DFT results

Q: What does r²SCAN give for double perovskite Ba2MgWO6?
A: The electron Fröhlich coupling constant is 3.09, the polaronic binding energy of a conduction electron is 219 meV, the electron-polaron mass m_pol is 2.5 m_e, the hole Fröhlich parameter αh is 4.17, the polaronic binding energy of a hole is 300 meV and the effective mass of the hole polaron is 6.4 m_e.

Q: What does r2SCAN+rVV10 give for BaCu2Te2 (space group Pnma, #62)?
A: The stiffness matrix element C44 is 21.8 GPa, the stiffness matrix element C55 is 24.3 GPa and the stiffness matrix element C66 is 29.5 GPa.

Q: What does r2SCAN+rVV10 give for tetragonal MnAl(001)/cubic AlAs(100)?
A: The shortest nearest-neighbor distance across the interface is 2.48 angstrom and the dipole-induced potential shift at the interface is -1.94 eV.

Q: What does r²SCAN give for Ni3SiS4 (space group C2)?
A: The volume is 16.6 A^3/atom.

Q: What does r²SCAN give for AgIrF5 (space group C2/c, #15)?
A: The largest sphere-integrated spin magnetic moment is 0.47 μ_B, the splitting between spin-up and spin-down bands averaged over the top 1 eV of filled states is 0.023 eV and the average spin splitting in the lowest 1 eV of unoccupied states is 0.017 eV.

Task: estimate the r2SCAN+SOC result for nitrogen on the boron site (N_B) in Mg2Sc2Ir4B (space group I4/mmm, #139) (1 out of 4) (remark: doubtful: it includes the strain energy of another functional's geometry).
Answer: energy of substitution 1.74 eV

Q: What does rev-vdW-DF2 give for HfTaSe4 (space group P-3m1, #164) (biaxial ε∥ = +0.5%, (0001) plane)?
A: The electronic density of states near the Fermi level (within about 0.2 eV) is 0.421 states/eV per atom, the energy difference ΔE with respect to the unstrained lattice is 0.441 meV per atom and the mean in-plane stress (negative in compression) is 0.705 GPa.

Q: What does r2SCAN+rVV10 shifted to the HSE06 gap give for Cs2MnP2Se6 (space group P2_1/c, #14)?
A: The refractive index in the long-wavelength limit is 2.27, the ion-clamped dielectric constant is 5.16, the optical constant n at 589 nm is 2.40, the long-wavelength birefringence is 0.224, the 589 nm birefringence is 0.270 and the threshold energy for direct absorption of 1 per micrometer is 2.80 eV.

Q: What does HSE06 give for fluorine on the selenium site (F_Se) in α-SnSe (space group Pnma, #62)?
A: The E(+/0) - E_VBM is 1.04 eV and the E_CBM - E(+/0) is 0.00 eV.

Task: estimate the HSE06 result for the (100) surface of Bi2B8O15 (space group P-1) (ending in BiB2O7 over BO, from the bulk band edges).
Answer: CBM depth below vacuum 2.03 eV

Task: estimate the r²SCAN result for Y3Mg2Sb3O14 (space group R-3m, #166).
Answer: elastic shear modulus 104 GPa, elastic modulus (E) 260 GPa, Poisson ratio 0.25, theoretical density 5.64 g cm⁻³, incompressibility K 173 GPa and universal anisotropy 0.03

Task: estimate the r²SCAN result for V3Fe2 (1 1 0) (space group P4/mmm, #123) (film thickness 6.1 Å) (remark: doubtful: it includes the strain energy of another functional's geometry).
Answer: surface formation energy 2.61 J/m²

Q: What does r²SCAN give for La2Pt4Zn3Ga (space group P-4m2, #115)?
A: The volume is 19.3 A^3/atom.

Task: estimate the HSE03 result for a (100)-oriented slab of Pd8CuIn2 (thickness: approx. 13 Å, indexing: ordered cell, substitution: Sn for outermost In).
Answer: computed VBM–CBM gap 0.00 eV

Task: estimate the r²SCAN result for BaYCuO3 (space group P2/c, #13).
Answer: formation energy per atom -2.67 eV per atom

Q: What does r2SCAN+rVV10 give for KAlSb4 (space group Pnma, #62)?
A: The energy above the convex hull is 0.0 meV per atom, the cohesion energy is 2.95 eV per atom, the theoretical density is 4.66 g cm⁻³ and the formation energy per atom including spin-orbit coupling is -0.304 eV per atom.

Q: What does r²SCAN give for Zn2MoO4(SeO3) (space group P21)?
A: The computed minimum direct energy gap is 4.16 eV.

Q: What does r²SCAN give for KSb3O5 (space group P2_1/c, #14)?
A: The principal EFG component Vzz at the K site is -3.31 ×10²¹ V/m², the K quadrupolar asymmetry parameter ηQ is 0.77, the magnitude of CQ(K) is 4.82 MHz and the max. NQR freq. (K) is 2.64 MHz.

Task: estimate the r2SCAN+U result for BaCaVO(PO4)2 (space group P21/c).
Answer: centroid of the Ba-projected phonon DOS 88 cm⁻¹, centroid of the Ca-projected phonon DOS 215 cm⁻¹, centroid of the V-projected phonon DOS 350 cm⁻¹, centroid of the P-projected phonon DOS 637 cm⁻¹ and centroid of the O-projected phonon DOS 493 cm⁻¹

Task: estimate the r²SCAN result for Ti5NbGa3 (space group P63/mcm).
Answer: average atomic basin volume of titanium from Bader analysis 12.5 Å3, average atomic basin volume of niobium from Bader analysis 17.9 Å3 and average atomic basin volume of gallium from Bader analysis 21.6 Å3

Task: estimate the r2SCAN0 result for Ba2ErSbO6 (space group Fm-3m, #225).
Answer: volume 14.5 A^3/atom
When it is measured, the volume is 14.80 Å³/atom (diffraction).

Task: estimate the r2SCAN shifted to the HSE06 gap + SOC result for Ag5BiTe4 (space group Pmmn, #59).
Answer: computed onset–gap separation (E_onset − E_gap) 0.31 eV, threshold energy for direct absorption of 10 per micrometer 1.22 eV, direct absorption coefficient at 589 nm 44 per μm and ideal PCE at 0.5 μm absorber thickness (direct transitions only) 7.3 %

Task: estimate the r2SCAN + SOC result for Sc3Co2IrSn3 (space group P-62m).
Answer: orbital moment μL of Co with magnetisation parallel to [120] 0.066 μ_B and orbital moment μL of Ir with magnetisation parallel to [120] 0.008 μ_B

Task: estimate the r2SCAN+U+rVV10 result for Mn5VO12 (space group C2/m, #12).
Answer: stiffness matrix element C46 4.9 GPa

Q: What does r2SCAN + SOC give for Co2PdGa3 (space group P4/mmm)?
A: The Co orbital moment for magnetization along the c axis is 0.026 μ_B, the Pd orbital moment for magnetization along the c axis is 0.001 μ_B, the Co orbital moment for magnetization along the a axis is 0.032 μ_B and the Pd orbital moment for magnetization along the a axis is 0.003 μ_B.

Task: estimate the r²SCAN result for La4MnOSe6 (space group P6_3mc, #186).
Answer: m*_DOS (electrons) 3.3 m_e, effective density of states at the conduction band edge at 300 K 1.5e+20 cm⁻³, CB1–CB2 separation within the CBM spin channel 0.00 eV, mh 1.5 m_e, hole DOS effective mass 2.8 m_e and effective density of states in the valence band at 300 K 1.2e+20 cm⁻³

Q: What does HSEsol give for Ir5Pt (1 0 0) (space group Cmmm, #65) (film thickness 7.7 Å)?
A: The E_vac − EF is 5.87 eV.

Q: What does HSE06 give for Tl2VF4 (space group I4/mmm, #139)?
A: The computed minimum direct energy gap is 1.65 eV and the computed band gap with SOC is 1.43 eV.

Q: What does HSE06 give for the oxygen-nitrogen pair (O_N–N_i) in wurtzite GaN (space group P6_3mc, #186) (remark: the host may rearrange around O_N–N_i(+1); shallow levels aren't counted)?
A: The maximum stable defect charge q is 1 e.

Q: What does r2SCAN+rVV10 with HSE06 band edges give for R-3m KErS2(0001) on P63/mmc MoTe2(0001) (remark: 4f levels left out)?
A: The valence band offset of KErS2 with respect to MoTe2 is 0.706 eV and the conduction band offset of KErS2 with respect to MoTe2 is 2.70 eV.

Task: estimate the r²SCAN result for Li2Au4AlSn (space group R-3m, #166).
Answer: density of states at the Fermi level with spin-orbit coupling 0.27 per eV per atom

Q: What does r²SCAN give for antiperovskite Fe3SnN?
A: The density of states at the Fermi level with spin-orbit coupling is 0.59 per eV per atom.